DFT results

r2SCAN meta-GGA predicts that CrO (space group P42/mmc) ((001) plane strained biaxially by -0.8%) has an average volume per atom of 11.5 Å3/atom.
r2SCAN+rVV10 predicts that K2GeSe2S (space group C2/m) has an average volume per atom of 29.9 Å3/atom.
r2SCAN meta-GGA predicts that Al5Pt3Ba (space group Cmcm) has an average volume per atom of 19.3 Å3/atom.
HSE06 hybrid DFT gives Cu2RhPt (space group Cmmm) an average volume per atom of 13.3 Å3/atom.
MACE-MPA-0 (machine-learned potential) gives PdLaGe2 (space group Cmcm) an average volume per atom of 21.5 Å3/atom.
PET-MAD-S 1.6 (machine-learned potential) gives SnLa2BaO6 (space group R3) (uniaxial strain ∥ [0001]: -1.5%) an average volume per atom of 16.8 Å3/atom.
DFT (PBEsol) gives Al2SbAs (space group R-3m) an average volume per atom of 26.8 Å3/atom.
r2SCAN meta-GGA gives NiFe2B (space group Pnma) an average volume per atom of 9.8 Å3/atom.
HSE06 hybrid DFT predicts that Sr2ZrMnO6 (space group Fm-3m) (remark: not the ground state) has an average volume per atom of 12.3 Å3/atom.
r2SCAN meta-GGA predicts that NiCo2Ti3 (space group P-3m1) has an average volume per atom of 13.4 Å3/atom.
r2SCAN meta-GGA gives PuK2CsF6 (space group R3) an average volume per atom of 22.2 Å3/atom.
HSE06+D3 predicts that Sb3Te2S (space group P-3m1) has an average volume per atom of 27.7 Å3/atom.
r2SCAN meta-GGA gives W3NiB3 (space group Cmcm) an average volume per atom of 10.3 Å3/atom.
MACE-MPA-0+D3(BJ) (machine-learned potential) predicts that CdZn3Mg2O6 (space group P1) has an average volume per atom of 12.7 Å3/atom.
r2SCAN meta-GGA gives RbHSeO4 (space group P212121) an average volume per atom of 16.0 Å3/atom. Measurements on RbHSeO4 (P1) find a volume of 16.14 Å³/atom (diffraction).
r2SCAN meta-GGA predicts that PtAcGeO6 (space group P312) has an average volume per atom of 13.7 Å3/atom.
r2SCAN meta-GGA gives Au2Cu3Y (space group P6/mmm) an average volume per atom of 16.8 Å3/atom.
rMS-RPBEl gives KIF6 (space group R-3) (remark: doubtful: this method may have relaxed the cell to another structure than the given one) an average volume per atom of 20.3 Å3/atom.
DFT (PBEsol) gives LiTe (space group P-1) an average volume per atom of 26.9 Å3/atom.
HSE06 hybrid DFT gives AlInCu2Se4 (space group I-4) an average volume per atom of 23.4 Å3/atom.
r2SCAN meta-GGA predicts that U5Ge4 (space group P63/mcm) has an average volume per atom of 23.1 Å3/atom.
r2SCAN meta-GGA gives In5CsS8 (space group C2/m) an average volume per atom of 24.4 Å3/atom.
r2SCAN meta-GGA gives Cd2TlNaO4 (space group I4/mmm) an average volume per atom of 13.1 Å3/atom.
r2SCAN meta-GGA predicts that Co2Pt3 (space group P4132) has an average volume per atom of 13.8 Å3/atom.
DFT (PBEsol) predicts that Mg3RhAl3Si2 (space group P-62m) has an average volume per atom of 16.9 Å3/atom.
r2SCAN+U+rVV10 predicts that Mn3Ag2Br8 (space group R-3m) has an average volume per atom of 26.8 Å3/atom.
r2SCAN meta-GGA gives Al7Ni4Se2 (space group P-3m1) an average volume per atom of 16.6 Å3/atom.
r2SCAN meta-GGA gives MnS2 (space group P21/c) an average volume per atom of 13.5 Å3/atom. As measured, MnS2 (Pa-3) has a volume of 18.76 Å³/atom (diffraction).
r2SCAN meta-GGA predicts that SnPbP2S6 (space group P21) has an average volume per atom of 23.8 Å3/atom.
r2SCAN meta-GGA gives Al2TbSi2 (space group P-3m1) an average volume per atom of 20.0 Å3/atom. In the lab, it shows a volume of 20.00 Å³/atom (diffraction).
r2SCAN meta-GGA gives Pt6IrRh (space group P4/mmm) an average volume per atom of 14.9 Å3/atom.
r2SCAN meta-GGA gives Mg3CuAg2In3 (space group P-62m) an average volume per atom of 19.5 Å3/atom.